Simulation summary

Within r2SCAN, ThK2Si3O9 in P63/m, hexagonal is found to have an energy above the hull (EAH) of 0.0 meV per atom, an E_coh of 6.26 eV atom⁻¹, a volumetric mass density of 3.80 g cm⁻³ and an energy of formation including the spin-orbit interaction of -3.110 eV atom⁻¹.

Within r2SCAN, ZnCuMg in Imma, orthorhombic is found to have a spectral extent of optical hyperbolicity of 0.00 eV and a mean ε2 over 800–2500 nm (interband only, no Drude term) of 49.

Within LDA, orthorhombic chromium monoboride (strained +2.25% in shear between [001] and [010]) (remark: without LO-TO splitting) is found to have a highest-frequency Γ mode without LO–TO splitting of 853 cm-1.

InNaP2S6 in Fdd2, orthorhombic was studied in r²SCAN+rVV10, where its electron effective mass m* equals 1.10 m0.

Within r²SCAN+rVV10, Zn(HSeO3)2·2H2O in P21/c, monoclinic is found to have an atomic volume of 10.2 Å^3/atom. Experiment gives Zn(HSeO3)2·2H2O (P21/c) a volume of 10.73 Å³/atom (diffraction).

Within r²SCAN+rVV10 with HSE06 band edges, a Mg interstitial in MgSr2Sb2 in Cmc21, orthorhombic (growth conditions giving the lowest defect formation energy) (remark: further charges may be stable) is found to have a midgap formation energy of 0.22 eV.

DyCsSiS4 in P212121, orthorhombic was studied in r²SCAN+rVV10 and r²SCAN, where its C11 equals 58.0 GPa, its C12 equals 16.4 GPa, its C13 equals 11.2 GPa, its C22 equals 75.8 GPa, its C23 equals 11.7 GPa and its C33 equals 51.4 GPa.

Hf4CN3 in R-3m, rhombohedral was studied in r2SCAN, where its modulus of rigidity equals 182 GPa and its Young's modulus of elasticity equals 445 GPa.

Within r2SCAN, Al3CoZr2 in R-3m, rhombohedral is found to have a maximum sphere-projected spin moment of 1.52 μ_B.

The (110) surface of TiMo5Si2 in P-4m2 (ending in 2 Mo over TiMo) was studied in r2SCAN, where its electron work function equals 3.92 eV.

Within r2SCAN, a neutral Mn vacancy in spinel MnLu2S4 (Mn-rich) is found to have a formation energy of the unrelaxed defect of 4.92 eV.

Within r²SCAN+rVV10, UOBr in R-3m, rhombohedral is found to have a 450 nm reflectance of 12 %, a 550 nm reflectance of 19 %, a 633 nm reflectance of 24 % and a 650 nm reflectance of 24 %.

Within r2SCAN, Ho3CuSiS7 in P63 is found to have a square root of the c-axis mean-square displacement (MSD) of Ho at 298 K of 0.092 Å, a root-mean-square displacement of holmium perpendicular to the c axis at 298 K of 0.083 Å, a square root of the c-axis mean-square displacement (MSD) of Cu at 298 K of 0.130 Å, a root-mean-square displacement of copper perpendicular to the c axis at 298 K of 0.087 Å, a square root of the c-axis mean-square displacement (MSD) of Si at 298 K of 0.072 Å and a root-mean-square displacement of silicon perpendicular to the c axis at 298 K of 0.081 Å.

Ga4Ir5Co in P4/mmm, tetragonal was studied in r2SCAN, where its Co quadrupolar asymmetry parameter ηQ equals 0.00.

Conduction electrons in Zn2GeF6 in P-31m, trigonal was studied in HSE06 + SOC, where its Seebeck coefficient S at T = 900 K and doping concentration 1e+18 cm⁻³ equals -583 μV/K, its Seebeck coefficient S at T = 900 K and doping concentration 1e+19 cm⁻³ equals -386 μV/K, its Seebeck coefficient S at T = 900 K and doping concentration 1e+20 cm⁻³ equals -198 μV/K and its Seebeck coefficient S at T = 900 K and doping concentration 1e+21 cm⁻³ equals -79 μV/K.

C5H6Cl2GaN in P-1, triclinic was studied in r²SCAN+rVV10, where its hole effective mass mh* at 12° from [010] equals 5.3 m0, its hole effective mass mh* at 19° from the (100) normal equals 9.5 m0 and its hole effective mass perpendicular to the ab plane equals 16 m0.

InZnLaSe3 in Pnma, orthorhombic was studied in HSE06, where its theoretical bandgap equals 1.61 eV.

Within r2SCAN, Al2Ga2Zn3 in P-1, triclinic is found to have a L* (CIELAB colour) of 90, an a* of 1, a CIELAB b* (+ yellow, − blue) of -2 and a CIELAB chroma of 2.

MnLi4O4 in P-1, triclinic was studied in r²SCAN+U, where its magnetization equals 0.43 T.

Mo4GaTe4Se4 in F-43m, cubic was studied in r2SCAN, where its ΔEf equals -0.55 eV atom⁻¹.

Co2ZnSrF8 in P2/m, monoclinic was studied in r²SCAN+U, where its nearest-neighbour Co–F distance equals 2.00 Å, its nearest-neighbour Zn–F distance equals 2.01 Å and its nearest-neighbour Sr–F distance equals 2.35 Å.

In2SrI4 in C2/m, monoclinic (-1.6% biaxial strain parallel to (010)) was studied in r²SCAN+rVV10, where its lowest optical-branch frequency at the BZ center (negative for an imaginary mode) equals 25.54 cm-1.

Within r²SCAN + SOC, conduction electrons in WBaTeO5F2 in P21/c, monoclinic (remark: The electrons are so heavy that they may hop rather than move in bands, which the calculation assumes) is found to have a highest power factor normalised by the relaxation time at 300 K of 5.2 ×10¹⁰ W/(m K² s), a highest power factor normalised by the relaxation time at 600 K of 5.4 ×10¹⁰ W/(m K² s) and a highest power factor normalised by the relaxation time at 900 K of 7.4 ×10¹⁰ W/(m K² s).

KNaCmTaO5 in P4/nmm, tetragonal was studied in r2SCAN, where its energy above the hull (EAH) equals 0.0 meV per atom, its E_coh equals 6.01 eV atom⁻¹, its volumetric mass density equals 7.02 g cm⁻³, its total moment μ_tot equals 0.00 μB per formula unit and its energy of formation including the spin-orbit interaction equals -2.904 eV atom⁻¹.

CrHf3N5 in P-1 was studied in r2SCAN, where its volumetric mass density equals 9.95 g cm⁻³, its energy relative to the most stable decomposition products equals 48 meV per atom and its E_coh equals 6.77 eV atom⁻¹.

MoWNa2O6 in Fm-3m, cubic was studied in r²SCAN, for the best-conducting or the mean polarisation, where its lowest plasmon energy ħω_p (highest-conductivity or averaged polarization) equals 2.36 eV.

Within PBEsol+DMFT, Cr2C in R-3m is found to have a max. long-lived d moment (PM state) of 0.253 μ_B and a max. instantaneous d moment of 1.944 μ_B.

Bi8Ni3Ca4 in P-4m2, tetragonal was studied in r²SCAN+rVV10, where its g(EF) equals 0.60 per eV per atom.

Within r²SCAN+rVV10 with HSE06 band edges, Te on As's site in Ba2SrAs4 in Fdd2 (site 16b at 0.09 0.33 1.0) is found to have a donor level (0/+1) above Ev of 0.56 eV, a donor level (0/+1) below Ec of 0.62 eV, an acceptor level (-1/0) above Ev of 0.84 eV and an acceptor level (-1/0) below Ec of 0.34 eV.

C22H20Ag2F6N4O6S2 in P-1, triclinic was studied in r²SCAN+rVV10, where its electron effective mass m* equals 16.00 m0.

Within r2SCAN, AgBa in Pm-3m, cubic is found to have a n(Ba 5p) per atom summed over filled states of 6.0, a mean energy of the filled barium 5p states measured from the Fermi level of -14.41 eV, a n(Ag 4d) per atom summed over filled states of 9.9 and a mean energy of the filled silver 4d states measured from the Fermi level of -4.89 eV.

Sr2YCu2GaO7 in Ima2 (at 600 K) was studied in r2SCAN, where its frequency ω at which the normalized cumulative κL reaches 50% equals 72 cm-1 and its frequency ω at which the normalized cumulative κL reaches 90% equals 486 cm-1.